First-principles data

Crystal	Symmetry	Case	Method	Remark	Result	measured
tetragonal BaFeRuAs2	I-4m2	-	r²SCAN	-	dNN(Fe–As) 2.43 Å; dNN(Ru–As) 2.43 Å; dNN(Ba–As) 3.43 Å	-
monoclinic RuSbO4	P21/c	-	r²SCAN	without LO-TO splitting	highest Γ-point phonon frequency 731 1/cm	-
rhombohedral AuIrS2	R-3m	-	r²SCAN	-	magnetization M 0.00 μ_B/atom	-
triclinic Gd3Y13O24	P1	-	r²SCAN	the magnetic order is undecided	site magnetic moment (max.) 6.85 Bohr magnetons; μ0M 0.14 T; magnetic energy difference ΔE = E_other − EFM (lowest-energy other order) -2 meV per magnetic atom	-
cubic KSrPd4	F-43m	-	r²SCAN	-	imaginary part of the dielectric constant due to interband transitions at 0.5 eV 14; imaginary part of the dielectric constant due to interband transitions at 0.75 eV 10; imaginary part of the dielectric constant due to interband transitions at 1 eV 17; imaginary part of the dielectric constant due to interband transitions at 1.25 eV 22; imaginary part of the dielectric constant due to interband transitions at 1.5 eV 28; imaginary part of the dielectric constant due to interband transitions at 2 eV 14	-
C16H32Co3N6O16S2	P-1	-	r2SCAN+rVV10	-	magnetization M 0.00 μ_B/atom	-
LaYCuGa	F-43m	-	r²SCAN	-	imaginary part of the dielectric constant due to interband transitions at 0.5 eV 33; imaginary part of the dielectric constant due to interband transitions at 0.75 eV 78; imaginary part of the dielectric constant due to interband transitions at 1 eV 34; imaginary part of the dielectric constant due to interband transitions at 1.25 eV 26; imaginary part of the dielectric constant due to interband transitions at 1.5 eV 24; imaginary part of the dielectric constant due to interband transitions at 2 eV 16	-
orthorhombic Ge4Se9	Pca21	-	r2SCAN+rVV10	-	V/N 29.2 Å³/atom	volume = 28.94 Å³/atom (291 K, diffraction)
cubic CuCo4S8	F-43m	-	r²SCAN	-	Re εr at 633 nm wavelength 7.3; absorptive part ε2 of the complex permittivity for 633 nm light 10	-
tetragonal ThNi2P2	P4/nmm	-	r²SCAN	-	bare Drude plasma energy 3.23 eV; smallest principal Drude plasma energy ħω_p 2.64 eV; lowest plasmon excitation energy 17.65 eV; solar absorptance αs (opaque) 49 %; visible light transmission (VLT) through a 10 nm film 24 %; width of the energy range where the principal components of Re ε differ in sign 0.00 eV	-
cubic PdRh5Te8	F-43m	-	r²SCAN	-	formation energy from the elements -0.44 eV/atom	-
monoclinic Ta5Ru	C2/m	-	r²SCAN	-	Drude plasma energy ħΩ_p 5.88 eV; vF,rms 5.81 ×10⁵ m/s; ρ0 × λ 8.95 ×10⁻¹⁶ Ω m²; lowest plasma frequency ωp 4.86 eV; largest principal value of ωp 6.34 eV; resistivity–mean free path product along the best axis 7.73 ×10⁻¹⁶ Ω m²	-
monoclinic LuYSi2O7	C2	-	r²SCAN	-	energy above the convex hull 0.0 meV/atom; atomization energy per atom 6.92 eV/atom; crystallographic density Dx 5.11 g/cm^3	-
tetragonal AgInGeSe4	I-4	-	HSE	-	lattice thermal conductivity along the a axis at room temperature from the Boltzmann transport equation with HSE06 2.32 W m⁻¹ K⁻¹; phononic thermal conductivity κph parallel to the crystallographic b axis at room temperature from the BTE at the HSE06 level 2.32 W m⁻¹ K⁻¹; κL,c (300 K, BTE, HSE06) 2.35 W m⁻¹ K⁻¹; phonon MFP at 50% of cumulative κL at room temperature from the HSE06 Boltzmann transport equation 81.1 nm; orientation-averaged phonon thermal conductivity at room temperature excluding phonon-isotope scattering (BTE with the HSE06 hybrid functional) 2.34 W m⁻¹ K⁻¹; 4ph share of the total scattering rate of heat-carrying phonons at room temperature (HSE06 phonon BTE) 14.7 %	-
monoclinic Rb2ThS3	C2/m	-	r2SCAN+rVV10	-	effective mass of conduction electrons along a direction inclined 17° to the reciprocal lattice vector a* 0.86 mₑ; effective mass of electrons along the crystallographic b axis 0.94 mₑ; electron effective mass in a direction tilted 17 degrees from the c axis 1.2 mₑ	-
orthorhombic LaInGe	Cmcm	-	r²SCAN	-	magnitude of e²qQ/h at the In site 259 MHz; position of the highest-frequency peak in the indium NQR spectrum 42.9 MHz; EFG tensor eigenvalue Vzz for Ge -5.73 ×10²¹ V/m²; quadrupole asymmetry parameter for germanium 0.48; magnitude of e²qQ/h at the Ge site 27.2 MHz; position of the highest-frequency peak in the germanium NQR spectrum 4.44 MHz	-
tetragonal LaRhIrSb2	P4/nmm	-	r²SCAN	-	EFG tensor eigenvalue Vzz for La 2.40 ×10²¹ V/m²; quadrupole asymmetry parameter for lanthanum 0.00; magnitude of e²qQ/h at the La site 12.0 MHz; position of the highest-frequency peak in the lanthanum NQR spectrum 2.56 MHz; EFG tensor eigenvalue Vzz for Rh -4.75 ×10²¹ V/m²; quadrupole asymmetry parameter for rhodium 0.00	-
hcp Y	P63/mmc	-	B3LYP	-	TD 250 K	Debye temperature = 256 K (hexagonal, low-temperature value)
paraelectric SrBi2Ta2O9	I4/mmm	-	r²SCAN	-	EFG tensor eigenvalue Vzz for Sr 1.27 ×10²¹ V/m²; quadrupole asymmetry parameter for strontium 0.00; magnitude of e²qQ/h at the Sr site 9.39 MHz; position of the highest-frequency peak in the strontium NQR spectrum 1.57 MHz; EFG tensor eigenvalue Vzz for Bi -21.0 ×10²¹ V/m²; quadrupole asymmetry parameter for bismuth 0.00	-
Ge–Sb–Te–Se glass (32 at.% Ge, 11 at.% Sb, 30.2 at.% Te and 26.8 at.% Se)	-	-	r2SCAN+D3	a learned potential made the glass	E_form -0.055 eV/atom	-
orthorhombic Cd3Zn2TeSe4	Imm2	p-type carriers	HSE06 + SOC	-	Seebeck coefficient (1e+18 cm⁻³ doping, 600 K) 568 μV K⁻¹; Seebeck coefficient (1e+19 cm⁻³ doping, 600 K) 370 μV K⁻¹; Seebeck coefficient (1e+20 cm⁻³ doping, 600 K) 174 μV K⁻¹; Seebeck coefficient (1e+21 cm⁻³ doping, 600 K) 31 μV K⁻¹	-
cubic Cu6MnTaSe8	F-43m	-	r²SCAN	-	bulk modulus B 36 GPa	-
orthorhombic Rb2LiPSe4	Fddd	-	r2SCAN+rVV10	-	energy above the convex hull 32 meV/atom; atomization energy per atom 3.18 eV/atom; crystallographic density Dx 3.57 g/cm^3	-
tetragonal Ni12P5	I4/m	(100) surface plane, top layer P, then Ni	r²SCAN	-	vacuum work function 4.93 eV	-